First-principles data

| Compound | Symmetry | Method | Remark | Result | observed |
|---|---|---|---|---|---|
| Ti3PoCl7 | #156 | r²SCAN+U+rVV10 | - | E above hull 65 meV atom⁻¹; ρ_calc 3.44 g/cm3; heat of formation with spin-orbit effects included -1.641 eV per atom | - |
| InAlO3 | #148 | r2SCAN | - | E above hull 60 meV atom⁻¹; cohesive energy 5.42 eV per atom; ρ_calc 6.00 g/cm3 | - |
| KCeBr5 | #15 | r²SCAN+rVV10 | - | E above hull 59 meV atom⁻¹; cohesive energy 3.60 eV per atom; ρ_calc 3.91 g/cm3 | - |
| lanthanum triiodide (LaI3) | #63 | r²SCAN+rVV10 | - | E above hull 0.0 meV atom⁻¹; cohesive energy 3.92 eV per atom; ρ_calc 5.52 g/cm3; heat of formation with spin-orbit effects included -1.756 eV per atom | cohesive energy 3.67 eV per atom (heats of formation), density 5.63 g/cm³, formation enthalpy -657.3 kJ/mol (298 K) |
| potassium tetrabromoplatinate (K2PtBr4) | #123 | r²SCAN+rVV10 | - | E above hull 36 meV atom⁻¹; cohesive energy 3.25 eV per atom; ρ_calc 4.33 g/cm3; heat of formation with spin-orbit effects included -1.253 eV per atom | formation enthalpy -915.2 kJ/mol (298.15 K, National Bureau of Standards selected thermochemical value) |
| C10H13Cl3N4Ni | #9 | r²SCAN+rVV10 | - | E above hull 180 meV atom⁻¹; cohesive energy 4.62 eV per atom; ρ_calc 1.75 g/cm3 | - |
| K3SmTm2S6 | #12 | r²SCAN+rVV10 | 4f levels left out | E above hull 4 meV atom⁻¹; ρ_calc 4.37 g/cm3 | - |
| C17H16N2S | #2 | r²SCAN+rVV10 | - | E above hull 220 meV atom⁻¹; cohesive energy 5.00 eV per atom; ρ_calc 1.34 g/cm3 | - |
| Tl2SeBr6 | I4/m | r²SCAN+rVV10 | - | E above hull 0.0 meV atom⁻¹; cohesive energy 2.37 eV per atom; ρ_calc 5.89 g/cm3; heat of formation with spin-orbit effects included -0.512 eV per atom | - |
| Fr2(NO2)(NO3) | #46 | r2SCAN | - | E above hull 9 meV atom⁻¹; ρ_calc 5.02 g/cm3; heat of formation with spin-orbit effects included -0.989 eV per atom | - |
| Sr(H2S)(SH)2 | #26 | r²SCAN+rVV10 | - | E above hull 0.0 meV atom⁻¹; cohesive energy 3.32 eV per atom; ρ_calc 2.30 g/cm3 | - |
| C24H32N6NiO12 | #2 | r²SCAN+rVV10 | - | E above hull 148 meV atom⁻¹; cohesive energy 4.81 eV per atom; ρ_calc 1.67 g/cm3 | - |
| CsLi2SeBr | #107 | r²SCAN+rVV10 | - | E above hull 63 meV atom⁻¹; cohesive energy 3.25 eV per atom; ρ_calc 3.80 g/cm3 | - |
| Rb3Y2CrSe6 | #12 | r²SCAN+rVV10 | - | E above hull 43 meV atom⁻¹; cohesive energy 4.28 eV per atom; ρ_calc 4.69 g/cm3 | - |
| Ba2Fe(BO3)2 | P-1 | r²SCAN+U | - | E above hull 0.0 meV atom⁻¹; ρ_calc 5.28 g/cm3 | - |
| alpha-manganese pyrovanadate | #2 | r²SCAN+U | - | E above hull 0.0 meV atom⁻¹; ρ_calc 3.83 g/cm3 | Mn2V2O7 (thortveitite type, C2/m): density 3.79 g/cm³ (pycnometry) |
| Sr2Mn2SnO8 | #12 | r²SCAN+U | - | E above hull 53 meV atom⁻¹; ρ_calc 5.08 g/cm3; heat of formation with spin-orbit effects included -2.361 eV per atom | - |
| FeCm4OS6 | #186 | r2SCAN | - | E above hull 40 meV atom⁻¹; cohesive energy 5.51 eV per atom; ρ_calc 8.51 g/cm3; net magnetic moment 3 μB per formula unit; heat of formation with spin-orbit effects included -2.127 eV per atom | - |
| Ag2AuNpCl8 | #2 | r²SCAN+rVV10 | - | E above hull 46 meV atom⁻¹; cohesive energy 3.34 eV per atom; ρ_calc 5.05 g/cm3 | - |
| Ba3Ni | #63 | r²SCAN+rVV10 | - | E above hull 106 meV atom⁻¹; cohesive energy 2.79 eV per atom; ρ_calc 4.54 g/cm3 | - |
| C16H18OS | P-1 | r²SCAN+rVV10 | - | E above hull 144 meV atom⁻¹; cohesive energy 4.85 eV per atom; ρ_calc 1.33 g/cm3 | - |
| K2Pt(SH)6 | P-3 | r²SCAN+rVV10 | - | E above hull 9 meV atom⁻¹; cohesive energy 3.21 eV per atom; ρ_calc 2.84 g/cm3; heat of formation with spin-orbit effects included -0.519 eV per atom | - |
| (NH4)2CuBr4·2H2O | P42/mnm | r²SCAN+rVV10 | - | E above hull 6 meV atom⁻¹; cohesive energy 3.25 eV per atom; ρ_calc 2.99 g/cm3 | - |
| Sr2CaPN | #123 | r2SCAN | - | E above hull 64 meV atom⁻¹; cohesive energy 3.82 eV per atom; ρ_calc 3.58 g/cm3 | - |
| C7H4BrN | P21/c | r²SCAN+rVV10 | - | E above hull 387 meV atom⁻¹; cohesive energy 5.24 eV per atom; ρ_calc 1.93 g/cm3 | - |
| Rb5Te2Br2 | #64 | r²SCAN+rVV10 | - | E above hull 50 meV atom⁻¹; cohesive energy 2.82 eV per atom; ρ_calc 3.76 g/cm3; heat of formation with spin-orbit effects included -1.467 eV per atom | - |
| C12A7 (Ca12Al14O33) | #82 | r2SCAN | - | E above hull 17 meV atom⁻¹; cohesive energy 6.16 eV per atom; ρ_calc 2.69 g/cm3 | Ca12Al14O33 (cubic, I-43d): density 2.69 g/cm³ (may contain some hydroxyl) |
| Na2ZnH4 | #62 | r2SCAN | - | E above hull 0.0 meV atom⁻¹; cohesive energy 2.09 eV per atom; ρ_calc 2.22 g/cm3 | - |
| CsInSnI4 | #107 | r²SCAN+rVV10 | - | E above hull 99 meV atom⁻¹; cohesive energy 2.63 eV per atom; ρ_calc 4.31 g/cm3; heat of formation with spin-orbit effects included -0.797 eV per atom | - |
| C16H10O5 | #7 | r²SCAN+rVV10 | - | E above hull 245 meV atom⁻¹; cohesive energy 5.46 eV per atom; ρ_calc 1.57 g/cm3 | - |
| RbLiFeBr4 | #82 | r²SCAN+U+rVV10 | - | E above hull 96 meV atom⁻¹; ρ_calc 3.25 g/cm3 | - |
| Ba4AgCuO6 | #63 | r2SCAN | - | E above hull 0.0 meV atom⁻¹; cohesive energy 4.81 eV per atom; ρ_calc 6.40 g/cm3 | - |